Computed values

r2SCAN+rVV10 predicts that Mg3PoSe2 [Cmc21] has a volume of 29.2 Å3/atom.
DFT (r2SCAN) gives Tm3Li2PS4 [R-3m] a theoretical density of 5.61 g cm⁻³ and an E_hull (compound itself excluded from the hull) of 6 meV/atom.
DFT (LDA) predicts that N substituting for C (site 1 of 4) in HfSi5C4Ge2 [Pmm2] (12.5% N) (remark: doubtful: the cells may differ in a second way, such as a distortion that only some of them made, so their differences needn't come from the stated change) has a D(E) averaged from about 0.4 eV below to about 0.4 eV above EF of 0.229 states/eV per atom.
DFT (LDA) predicts that rock salt calcium sulphide [Fm-3m] (at 1 GPa) has a volume of 21.3 Å3/atom. In experiments on CaS (Fm-3m) at ambient pressure, the volume is 23.03 Å³/atom (diffraction).
DFT (r2SCAN) predicts that NbMo2Ga intermetallic [P42/mmc] has an E_f of -0.22 eV per atom.
hybrid DFT (HSE06) predicts that the calcium gold fluoride CaAuF7 [P-1] has a calculated smallest direct band-gap energy Eg,dir of 4.00 eV.
DFT (r2SCAN) predicts that the strontium manganese niobium oxide Sr2MnNbO6 [I4/mmm] has a theoretical density of 5.58 g cm⁻³, an E_hull (compound itself excluded from the hull) of 9 meV/atom, an atomization energy per atom of 5.99 eV per atom and a N(EF) of 0.12 per eV per atom.
DFT (r2SCAN) predicts that Ta4SiH5 [P4/nmm] has a theoretical density of 12.89 g cm⁻³, an E_hull (compound itself excluded from the hull) of 132 meV/atom, an atomization energy per atom of 4.98 eV per atom and a N(EF) of 0.25 per eV per atom.